Formula & Symmetry & System & Functional & Result & experiment \\
\hline
pyrite-type germania & - & temperature: 300, bands: hse06, carriers: electrons, doping: 19 & AMSET (r2SCAN's bands fitted to HSE06's, with spin-orbit coupling) & n-type carrier mobility at 300 K computed with AMSET 535 cm²/Vs; electron drift mobility along the second-best axis at T = 300 K from AMSET 535 cm²/Vs; relative contribution of polar optical phonons to electron scattering in the pure crystal at 300 K 92 %; electron POP scattering rate at 300 K (undoped crystal) 13.4 per ps; AMSET-calculated mobility at 300 K for an electron concentration of 10¹⁹ cm⁻³ 302 cm²/Vs; electrical conductivity at an electron concentration of 10¹⁹ cm⁻³ and 300 K (AMSET) 483 S/cm & - \\
MnZnS2 & P3m1 & - & r2SCAN shifted to the HSE06 gap & direct-transition absorption onset at α = 1 × 10⁴ cm⁻¹ 3.43 eV; calculated absorption onset relative to the band gap 0.14 eV; direct-transition absorption onset at α = 10 × 10⁴ cm⁻¹ 3.77 eV; α_direct at λ = 589 nm 0.00 per μm; ideal solar conversion efficiency of a 0.5 micron thick PV cell without phonon-assisted absorption 1.6 % & - \\
hexagonal WSi2 & P6222 & - & MS2 & volume 13.3 Å³ per atom & WSi2 (I4/mmm): volume = 13.48 Å³/atom (diffraction) \\
Cu3Ni3Ti2 & R32 & - & revTPSS & formation enthalpy -0.26 eV/atom & - \\